Computed values

We ran DFT (r2SCAN) on Sc3Y5 (#99) and found that its magnetic moment per atom is 0.00 μB/atom.
We ran LDA+U on MnUBa2S6 (#225) and found that its magnetic moment per atom is 0.50 μB/atom.
When MoTeS4 (#10) (+3% (100) biaxial strain, out-of-plane dimension fixed) is calculated with DFT (r2SCAN), the magnetic moment per atom is 0.33 μB/atom.
We ran r²SCAN+rVV10 on AgCu3PO2 (#1) (remark: the magnetic order is undecided) and found that its magnetic moment per atom is 0.04 μB/atom.
We ran DFT (r2SCAN) on GaAu3Ca4 (#25) and found that its magnetic moment per atom is 0.00 μB/atom.
When Fe5Al3B2 (P4/mbm) is calculated with DFT (r2SCAN), the magnetic moment per atom is 0.00 μB/atom.
When SrCoAl2 (Cmcm) is calculated with DFT (r2SCAN), the magnetic moment per atom is 0.00 μB/atom.
We ran DFT (r2SCAN) on FeMoBaP2 (#119) and found that its magnetic moment per atom is 0.49 μB/atom.
We ran DFT (r2SCAN) on MgAl2O4 (magnesium aluminium oxide) (#4) and found that its magnetic moment per atom is 0.00 μB/atom.
We ran DFT (r2SCAN) on SrGaS3 (C2) and found that its magnetic moment per atom is 0.00 μB/atom.
We ran r²SCAN+U on SrCeVO4 (I4mm) and found that its magnetic moment per atom is 0.00 μB/atom.
When Bi2Cu2ScO4Se2 (I4/mmm) is calculated with r²SCAN+rVV10, the magnetic moment per atom is 0.00 μB/atom.
When WTlCsCl6 (#149) is calculated with r²SCAN+U+rVV10, the magnetic moment per atom is 0.00 μB/atom.
We ran DFT (r2SCAN) on AgCo4 (#166) and found that its magnetic moment per atom is 1.48 μB/atom.
We ran DFT (r2SCAN) on RhSrP (#198) and found that its magnetic moment per atom is 0.00 μB/atom.
We ran DFT (r2SCAN) on Pt5MnNb4 (#123) and found that its magnetic moment per atom is 0.00 μB/atom.
We ran rev-vdW-DF2 on OsCl4 (osmium(IV) chloride) (#65) ((001) in-plane biaxial strain of -1%) and found that its magnetic moment per atom is 0.00 μB/atom.
When Ag2SnSe2S (Cmc21) is calculated with r²SCAN+rVV10, the magnetic moment per atom is 0.00 μB/atom.
We ran DFT (r2SCAN) on EuHBr (europium hydride bromide) (#129) and found that its magnetic moment per atom is 2.33 μB/atom.
We ran DFT (r2SCAN) on Zn3Au4Mn2 (#12) and found that its magnetic moment per atom is 0.00 μB/atom.
When MnFe2Si (Fm-3m) is measured, the saturation moment per atom is 0.625 μB (isothermal magnetization at 100 K). When MnFe2Si (Fm-3m) is calculated with DFT (LDA), the magnetic moment per atom is 0.75 μB/atom.
We ran DFT (r2SCAN) on InFe6Si (#166) (FM) and found that its magnetic moment per atom is 1.78 μB/atom.
When Cu8As (#139) is calculated with r²SCAN+rVV10, the magnetic moment per atom is 0.00 μB/atom.
We ran hybrid DFT (HSE06) on Ca2Ga2O5 (Ima2) and found that its magnetic moment per atom is 0.00 μB/atom.
We ran DFT (r2SCAN) on AlAuSeS (#160) and found that its magnetic moment per atom is 0.00 μB/atom.
When GaZnCu2Si2P3S3 (#3) is calculated with r²SCAN+rVV10, the magnetic moment per atom is 0.00 μB/atom.
When BeLi2SiS4 (#121) is calculated with hybrid DFT (HSE06), the magnetic moment per atom is 0.00 μB/atom.
When TiTlRb2Cl6 (#59) is calculated with r²SCAN+U+rVV10, the magnetic moment per atom is 0.10 μB/atom.
When Ti2NbPd (Fm-3m) is calculated with r²SCAN+rVV10 (remark: the magnetic order is undecided), the magnetic moment per atom is 0.04 μB/atom.
When Fe2Ni3Cu (P4/mmm) is calculated with N12, the magnetic moment per atom is 1.08 μB/atom.
We ran DFT (r2SCAN) on CuNi14Ti (#123) and found that its magnetic moment per atom is 0.50 μB/atom.
We ran DFT (r2SCAN) on Co3Mg2Si (#194) and found that its magnetic moment per atom is 0.00 μB/atom.